DFT results

Y<sub>2</sub>C<sub>3</sub>N<sub>6</sub> (space group C2/m), (001) in-plane biaxial strain of -1.2% | vdW-DF3-opt1 | calculated minimum direct energy gap: 2.505 eV
C<sub>3</sub>IN (space group P2<sub>1</sub>/m) | SCAN+rVV10 | calculated minimum direct energy gap: 3.625 eV
ZnCdSe<sub>2</sub> (space group Pna2<sub>1</sub>), fixed CdZnS<sub>2</sub> cell | PBEsol | calculated minimum direct energy gap: 1.275 eV [experiment: unstrained ZnCdSe2 (alloy, F-43m): band gap 2.1 eV (experimental value quoted from Adachi's 2009 compilation)]
TaBa<sub>3</sub>N<sub>3</sub> (space group Cmcm) | HSE06 | calculated minimum direct energy gap: 1.121 eV
S<sub>2</sub>As<sub>2</sub>O<sub>9</sub> (space group P2<sub>1</sub>/c), pressurized to 1 GPa | HSE12 | calculated minimum direct energy gap: 6.559 eV | orientationally averaged effective hole mass (harmonic average): 1.888 m0
Al2NP (space group Pmn21) | HSE06 | calculated minimum direct energy gap: 1.041 eV
Cd<sub>5</sub>S<sub>2</sub>SeTe<sub>2</sub> (space group I-4m2) | HLE17 | calculated minimum direct energy gap: 1.263 eV
Pb2SeS (space group P4/mmm), +1.5% biaxial strain in the (001) plane, other dimensions held | LDA | calculated minimum direct energy gap: 0.301 eV [experiment: unstrained PbS0.5Se0.5 (alloy, Fm-3m): band gap 0.33 eV (300 K)]